Calculated properties

- Ga$_{3}$Co [P4/mmm, No. 123]: WC DOS near E$_{F}$ (about ±0.2 eV) 0.489 states/eV per atom, average band velocity magnitude at E$_{F}$ 6.158 10⁵ m/s
- rock-salt TaC [Fm-3m, No. 225], (001) in-plane biaxial strain of +0.5%: r²SCAN softest optical mode frequency at q = 0 (negative if unstable) 525.0 cm⁻¹, basal-plane resistivity due to electron-phonon scattering at 300 K 22.01 uOhm cm, c-axis ρ$_{e}$-ph at 300 K 19.54 uOhm cm, λ$_{e}$-ph 1.022, electronic mean free path at T = 300 K 3.430 nm [lab value: unstrained TaC (Fm-3m): electron–phonon coupling constant = 0.62; unstrained TaC (cubic (A1), Fm-3m): resistivity = 25 μΩ cm; unstrained TaC (fcc, Fm-3m): resistivity = 30 μΩ cm (pyrolytic deposit)]
- Pb$_{3}$La$_{5}$As [P6$_{3}$/mcm, No. 193]: r²SCAN volume 33.4 Å³/atom
- TiO$_{2}$ [P2/m, No. 10]: r2SCAN, of the electrons alone, at long wavelengths n 2.565, birefringence 0.340 [lab value: TiO2 (phase not stated): refractive index = 2.71 (average index), size of the birefringence = 0.287 (single crystal)]
- CuAl2 [P4/mmm]: GGA-PBEsol density 4.110 g/cc, mean NN distance 2.489 angstrom, a-axis length 4.081 angstrom, unit-cell edge length c 2.850 angstrom, avg. NN distance at the Cu site (10 neighbors) 2.561 angstrom [lab value: CuAl2 (θ, I4/mcm): density = 4.36 g/cm³]
- CaAlGeH [P3m1]: HSE volume 17.8 Å³/atom
- ThO$_{2}$ [P4/nmm, No. 129]: r²SCAN enthalpy of formation -3.98 eV/atom [lab value: ThO2 (Fm-3m): formation enthalpy = -1230.5 kJ/mol (single crystal, 298 K)]
- SnNa$_{4}$O$_{3}$ [P-1, No. 2]: r²SCAN density 3.14 g/cc, energy above the convex hull of competing phases 45 meV atom⁻¹
- EuCaSi$_{2}$P$_{4}$ [I-4, No. 82]: r2SCAN+rVV10 density 3.60 g/cc, E$_{coh}$ 4.37 eV/atom
- AgSrSeF [P4/nmm, No. 129]: HSE volume 20.4 Å³/atom
- Cs2Zn10P3Br13 [Cm]: r2SCAN+rVV10, from the elastic constants v$_{L}$ (polycrystal) 2.98 km s⁻¹, v$_{t}$ (polycrystal) 1.64 km s⁻¹, Debye temperature θ$_{D}$ calculated from elastic constants 177 K
- LiPdTe [F-43m]: anisotropic Eliashberg theory in r2SCAN anisotropic Eliashberg T$_{c}$ (r2SCAN) 1.5 K
- NbWHfC$_{3}$ [P3m1, No. 156]: PW91 DOS near E$_{F}$ (about ±0.2 eV) 0.348 states/eV per atom
- Sn$_{2}$Rh [I4/mcm, No. 140], compare: structure: PBE against the same structure ΔE$_{PBE}$ relative to the trial's reported lower-energy structure 12 meV atom⁻¹
- PbCl2-type SnCl$_{2}$: r2SCAN+rVV10 density 4.01 g/cc, E$_{coh}$ 3.25 eV/atom [lab value: density = 3.95 g/cm³ (orthorhombic, 298 K), cohesive energy = 870.6 kJ/mol (standard enthalpy of atomisation at 298 K)]
- Y2AgAu4In [R-3m]: r²SCAN density 11.97 g/cc, E$_{coh}$ 4.10 eV/atom, DOS at the Fermi level 0.453 per eV per atom
- BaCl2 [P-62m]: r2SCAN+rVV10 enthalpy of formation -3.03 eV/atom [lab value: BaCl2 (Pnma): formation enthalpy = -858.5 kJ/mol (298 K, experimental value from the JANAF tables)]
- MoNbS$_{4}$ [Cm, No. 8], atomically thin sheet, 3-layer: PBE+D3(BJ) cleavage energy 0.62 J/m2
- TbNaS$_{2}$ [R-3m, No. 166], permittivity: PBEsol: an optimally tuned hybrid (PBE-based, from PBEsol's permittivity) (remark: 4f levels left out) theoretical E$_{g}$^dir − E$_{g}$ (optimally tuned hybrid) 0.90 eV, tuned short-range Hartree–Fock exchange fraction 34.2 %, quadratic spread of the Wannier function used to tune the functional 2.25 Å²
- cassiterite (SnO$_{2}$), (001) in-plane biaxial strain of -4.5%: r2SCAN+D3(BJ) strain energy per atom 55.98 meV atom⁻¹, mean biaxial stress (tension positive) -16.77 GPa
- AlLu$_{2}$Si$_{2}$ [Immm, No. 71]: r²SCAN volume 18.9 Å³/atom [lab value: volume = 19.07 Å³/atom (diffraction)]
- CsCu4Se3 [P4/mmm]: r²SCAN density 6.14 g/cc, energy above the convex hull of competing phases 11 meV atom⁻¹, E$_{coh}$ 3.44 eV/atom, DOS at the Fermi level 0.45 per eV per atom
- Na2LiI5 [P-3m1]: r2SCAN+rVV10 enthalpy of formation -1.03 eV/atom
- MgSr [Cmmm, No. 65]: PBE+D3(BJ) theoretical energy band gap 0.00 eV